At the DFT (r2SCAN) level, CrPd$_6$Pt$_2$ (space group P-1) shows a formation energy per atom of -0.1 eV atom⁻¹.
At the DFT (r2SCAN) level, β-C2S (space group P2$_1$/c) shows a volume per atom of 12 Å³ per atom. Measurements on it find a volume of 12.32 Å³/atom (diffraction).
At the r2SCAN+D3(BJ)+SOC level, D019 Ti3Sn (space group P63/mmc) shows a density of states N(E) averaged over approximately E$_F$ ± 0.4 eV of 1.073 states/eV per atom.
At the r2SCAN+rVV10 with HSE06 band edges level, the MgSe(100) (Fm-3m)/SnO$_2$(100) (P4$_2$/mnm) heterojunction shows a valence band offset ΔE$_v$ (positive if lower in SnO$_2$) of 2.91 eV and a conduction band offset ΔE$_c$ (positive if lower in SnO$_2$) of 2.59 eV.
At the r2SCAN with HSE06 band edges level, Ho substituting for Mg in magnesium orthosilicate (space group Cmc2$_1$) (crystallographic site 4a located at 0, 0.11, 0) shows a 0–0 transition energy for hole capture starting from charge state -1 of 5.62 eV, a relaxation energy for hole capture in charge state -1 of 1.62 eV, a mean phonon energy of the q → q + 1 hole-capture transition with q = -1 of 75 meV, a lower bound on the Huang–Rhys factor S for hole capture in charge state -1 of 21.7, a classical energy barrier for hole capture by multiphonon emission at charge -1 of 2.47 eV and a luminescence band maximum for radiative capture of a hole by the defect with charge -1 of 4.00 eV.
According to r2SCAN+U, MgCoCm$_2$O$_6$ (space group P2$_1$/c) has a hole mass 23° off [101] of 6.8 m_0, a hole mass 12° off [10−1] of 8.2 m_0 and a hole eff. mass (b direction) of 8.6 m_0.
At the r2SCAN+rVV10 level, K3Ce2ScSe6 (space group C2/m) shows an effective mass of electrons of 1.10 m_0.
At the r2SCAN+rVV10 level, MoS$_2$(0001) (P6$_3$/mmc) on CaS(100) (Fm-3m) shows a W$_{sep}$ of 0.352 J m-2, a shortest nearest-neighbour distance across the interface of 3.45 Å and an interface dipole of 0.194 eV.
At the DFT (r2SCAN) level, Ba$_6$PuO$_8$ (space group Fm-3m) shows a net magnetic moment μ of 0.0 μ_B/atom.
At the r2SCAN+rVV10 level, NaBC$_6$H$_3$F$_5$ (space group P2$_1$) shows a conduction-band effective mass along b of 0.64 m_0, an electron effective mass at 23° from the a axis of 0.69 m_0 and a m$_e$* (4° from [10−1]) of 0.89 m_0.
According to DFT (r2SCAN), Cu$_2$AuGeS$_4$ (space group I-42m) has a shear modulus of 25.6 GPa, a Young's modulus E of 69.6 GPa, a Poisson's ratio of 0.36, a volumetric mass density of 5.69 g/cm3, a bulk modulus of elasticity of 83.2 GPa and a universal anisotropic index of 1.2.
According to r2SCAN+rVV10, KNa$_2$In$_3$Cl$_6$ (space group C2/m) has a formation energy per atom of -1.5 eV atom⁻¹.
At the DFT (r2SCAN) level, Ti$_5$TaFe$_4$ (space group P4/mmm) shows a V$_{zz}$ at the Ta nucleus of 5.17 ×10²¹ V/m², a Ta-site field-gradient asymmetry parameter of 0.00, a Ta quadrupolar coupling magnitude of 396 MHz and a highest nuclear quadrupole resonance frequency of tantalum of 84.9 MHz.
According to DFT (r2SCAN), Ru$_5$CuSi$_4$ (space group P4/mmm) has a mean imaginary part of the interband dielectric function from 800 to 2500 nm of 18.
At the HSE06 + SOC level, lanthanum diphosphide (space group Cc) shows an intrinsic carrier concentration n$_i$ at T = 600 K of 2.8e+15 cm^-3 and an intrinsic carrier concentration n$_i$ at T = 900 K of 2e+17 cm^-3.
At the DFT (r2SCAN) level, Mg$_4$Al$_3$ (space group P6$_3$/m) shows a real part of the dielectric function at 633 nm of -38 and an imaginary part of the relative permittivity at 633 nm of 16.
At the BEEF-vdW level, BaCuSn$_3$ (space group I4mm) shows a density of states N(E) averaged over approximately E$_F$ ± 0.2 eV of 0.307 states/eV per atom.
According to DFT (PBEsol), Sr2In3GaO8 (space group R-3m) has a formation energy per atom of -2.0 eV atom⁻¹.
At the B3LYP level, germania (space group C2/m) shows an ε$_s$ of 8. Experimentally, GeO2 (P42/mnm) has a static permittivity of 14.5 (single crystal, in the basal plane, infrared reflectance).
At the DFT (r2SCAN) level, Mn$_2$CoGaN (space group C2/m) shows a d ln μ/d ln V of the magnetic moment μ of 0.97 and a bulk modulus of elasticity of 135 GPa.
At the r2SCAN with HSE06 band edges level, F on S's site in Cu2SnS3 (space group Cc) (site 4a at 0.37 0.09 0.12, in the growth that favours it most) (remark: further charges may be stable) shows an E$_f$(q = -1, E$_F$ = E$_{VBM}$) of 1.69 eV and an E$_f$(q = -2, E$_F$ = E$_{VBM}$) of 2.94 eV.
According to HSE06 + SOC, Ca4Sb2S (space group I-42d) has an intrinsic S at T = 900 K (DOS scattering model) of 760 μV/K.
According to DFT (r2SCAN), L12 ZrRh3 (space group Pm-3m) has a stiffness matrix element C$_{11}$ of 345 GPa, a stiffness matrix element C$_{12}$ of 173 GPa and a stiffness matrix element C$_{44}$ of 151 GPa.
According to HISS, Sr$_2$CuSi (space group R3m) (at the lattice parameters of Sr$_2$CuGa) has a density of states N(E) averaged over approximately E$_F$ ± 0.2 eV of 0.429 states/eV per atom, a spin polarisation in the vicinity of the Fermi level of 16.04 % and a largest on-site spin moment of 0.063 μ_B.
According to PET-OMAD-S (machine-learned potential), La$_3$AuZn$_2$ (space group P4/mmm) (remark: doubtful: it relaxed to a cell whose proportions differ from the given one's by over 8%) has a C$_{44}$ of 21.76 GPa, a Voigt-Reuss-Hill Poisson ratio ν$_{VRH}$ of 0.385, a polycrystalline longitudinal elastic wave velocity v$_l$ of 2.974 km/s, a transverse sound velocity v$_t$ of the polycrystalline aggregate of 1.285 km/s and an elastic Debye temperature θ$_D$ of 147.6 K.
According to PET-OMAD-S (machine-learned potential), V$_4$TiC$_5$ (space group R-3m) (+1% biaxial strain parallel to (0001)) has a strain energy E$_s$ of 2.756 meV per atom and a mean in-plane normal stress in the tension-positive convention of 4.948 GPa.
According to r2SCAN + SOC, negative charge carriers (e⁻) in LaTiGe$_3$ (space group P6$_3$/mmc) (remark: The undoped crystal's own electrons and holes change the coefficient by 10 μV/K or more up to 10²¹ per cm³ at 300 K, up to 10²¹ at 600 K and up to 10²¹ at 900 K, and the second set's often at heavier doping and lower temperature too. Those values hang on the overlap, and on giving electrons and holes the same relaxation time. HSE06 gives these bands no gap) has a maximum S²σ/τ at 300 K of 2.1 ×10¹⁰ W/(m K² s), a maximum S²σ/τ at 600 K of 4.0 ×10¹⁰ W/(m K² s) and a maximum S²σ/τ at 900 K of 5.3 ×10¹⁰ W/(m K² s).
At the r2SCAN+U level, Sr2AgCuF8 (space group P-1) shows an energy above the convex hull of 33 meV per atom and a volumetric mass density of 4.58 g/cm3.
According to phonons at Γ and the response to a field (r2SCAN+rVV10), ordered GeSe$_{0.25}$S$_{0.75}$ (space group P-1) has a DC dielectric constant specified in the AMSET settings of 18.4 and an effective energy of the polar optical phonons of 33 meV.
According to DFT (r2SCAN), Zr$_3$Si (space group I4/mmm) has a V$_{zz}$ at the Si nucleus of 0.64 ×10²¹ V/m² and a Si-site field-gradient asymmetry parameter of 0.00.
At the hybrid DFT (HSE06) level, the (11-20) surface of Au$_2$AgCuIn (space group R3m) (film 8.9 angstroms in thickness) (remark: doubtful: it includes the strain energy of another functional's geometry) shows a surface energy γ of 0.6 J m-2.
At the HSE03 level, MoRu$_2$Ni (space group P4/mmm) shows a volume per atom of 13 Å³ per atom.